First-principles data

Formula	Space group	Case	Functional	Remark	Result	experimental value
CuHfS₄Y	Imma	-	r2SCAN	-	hole eff. mass (a direction) 0.28 m_e; hole effective mass along [001] 0.83 m_e; hole effective mass along b 2.1 m_e	-
BeGa2SiN4	I-42m	-	PBEsol	-	average volume per atom 9.8 A^3/atom	-
(001)-oriented AlCoFe₂ surface	Immm	outermost layer Fe, subsurface Fe and, on the other side, outermost layer CoAl, subsurface Fe	r2SCAN	-	mean specific surface energy 2.34 J/m2; tensile surface stress averaged over both faces and all in-plane directions 1.7 N/m	-
GeYZn	P6₃/mmc	-	r²SCAN + SOC	The undoped crystal's own electrons and holes change the coefficient by 10 μV/K or more up to 10²¹ per cm³ at 300 K, up to 10²¹ at 600 K and up to 10²¹ at 900 K, and the second set's often at heavier doping and lower temperature too. Those values, of which some even have their sign reversed, hang on the overlap, and on giving electrons and holes the same relaxation time. r2SCAN can close a real gap. HSE06 gives these bands no gap	ratio of a-axis electrical conductivity to relaxation time at 300 K without doping 180 ×10¹⁸ per Ω m s; ratio of a-axis electrical conductivity to relaxation time at 600 K without doping 180 ×10¹⁸ per Ω m s; ratio of a-axis electrical conductivity to relaxation time at 900 K without doping 180 ×10¹⁸ per Ω m s; undoped conductivity σ along lattice vector c divided by scattering time τ at 300 K 92 ×10¹⁸ per Ω m s; undoped conductivity σ along lattice vector c divided by scattering time τ at 600 K 92 ×10¹⁸ per Ω m s; undoped conductivity σ along lattice vector c divided by scattering time τ at 900 K 91 ×10¹⁸ per Ω m s	-
Ni₂RhSc₃	P4/mmm	-	WC	-	mean density of states in a window of roughly ±0.2 eV centred on EF 0.597 states/eV per atom	-
O₂PdRh delafossite	-	-	r2SCAN	-	⟨q_Bader⟩(Pd) 0.46 e; ⟨q_Bader⟩(Rh) 1.40 e; ⟨q_Bader⟩(O) -0.93 e	-
MoNi₂Pd	P4/mmm	-	r2SCAN	-	average volume per atom 12.8 A^3/atom	-
(010)-oriented Al₂In₃N₃P₂ surface	Cm	5.4 Å film	PBEsol	-	surface energy γ 1.06 J/m2	-
CrPS₃Se	C2/m	-	r²SCAN+rVV10	-	E_above_hull 0.0 meV atom⁻¹; atomization energy per atom 3.78 eV/atom; ρ 3.35 g/cm^3	-
Ba3Co4Ga4	I-42m	-	r2SCAN	-	Ba-5d N(EF) per eV per Ba atom 0.39; Co-3d N(EF) per eV per Co atom 0.75; Ga-4s N(EF) per eV per Ga atom 0.035; Ga-4p N(EF) per eV per Ga atom 0.43	-
InPtTi₆	Fm-3m	-	r2SCAN	-	average volume per atom 17.1 A^3/atom	-
cubic Hf3N4	I-43d	Rh substituting for Hf, 1 in 12	LDA+U	-	computed maximum gap around the Fermi energy 0.642 eV; computed HOMO-LUMO gap 0.000 eV	undoped Hf3N4 (cubic Th3P4 type, I-43d): band gap 1.8 eV (nearly direct; spectroscopy combined with theory, soft X-ray spectroscopy)
Li2Cd2W2O9	P-3c1	-	HSEsol	-	average volume per atom 12.1 A^3/atom	-
Ga₂RhZr	Cmcm	-	r2SCAN	-	Zr-site Vzz -5.04 ×10²¹ V/m²; Zr quadrupolar asymmetry parameter ηQ 0.31; absolute value of the nuclear quadrupole coupling constant of zirconium 21.4 MHz; highest zero-field quadrupole resonance frequency of the Zr nuclei 6.31 MHz; Rh-site Vzz 5.79 ×10²¹ V/m²; Rh quadrupolar asymmetry parameter ηQ 0.24	-
C₁₅H₁₁NO	P-1	-	r²SCAN+rVV10	-	E_above_hull 154 meV atom⁻¹; atomization energy per atom 5.40 eV/atom; ρ 1.44 g/cm^3	-
TaAu4	I4/mmm	-	r²SCAN+D3(BJ)-ATM	-	average volume per atom 17.3 A^3/atom	-
BaIn2Si3O10	P21/m	at 600 K	r2SCAN	-	median mean free path (MFP) of heat-conducting phonons 17 nm; median group velocity vg of the heat carriers 2.8 km/s; median phonon scattering time for heat-carrying modes 5.6 ps	-
CaO₁₃P₃Sb₃	P2₁/m	antimony-121 Mössbauer spectra	r2SCAN	-	mean IS (vs. InSb) -8.81 mm/s	-
AuCoSe₂	P2₁/m	-	r2SCAN	-	electronic DOS at the Fermi energy 0.047 per eV per atom	-
Cu2O(SO4)	Pnnm	-	r²SCAN+U	-	net spin moment 0.00 μB per atom	CuS0.5O2.5 (alloy, C2/m): saturation moment per atom 0.0575 μB (along b, 1.5 K, neutron diffraction)
CoFS	P2/m	-	r2SCAN	-	Néel temperature 81 K; magnetic transition temperature from mean-field theory (MFT) 116 K; paramagnetic Curie temperature θp -24 K; total magnon bandwidth W_mag 73 meV; highest magnon speed 11 km/s; min. magnon speed 3.1 km/s	-
BeCdTe₂	I-42d	Te(Cd)	DD-RSH-CAM	-	transition level ε(-/2-) measured from the VBM 2.05 eV; transition level ε(-/2-) measured down from the CBM 0.96 eV	-
CrMnS₄V	Cm	-	r2SCAN	-	shear modulus G 48.8 GPa; modulus of elasticity 121 GPa; transverse contraction ratio 0.24; ρ 4.00 g/cm^3; bulk modulus −V(∂P/∂V) 76.0 GPa; A^U 0.10	-
LiInPaSe3	P21/m	-	r²SCAN+rVV10	-	per-atom electron population of the occupied In(5s) states 1.9; occupied In 5s band center relative to the valence band maximum -3.63 eV; per-atom electron population of the occupied In(5p) states 0.9; per-atom electron population of the occupied Pa(6d) states 2.4; per-atom electron population of the occupied Pa(5f) states 1.8; occupied Pa 5f band center relative to the valence band maximum -0.98 eV	-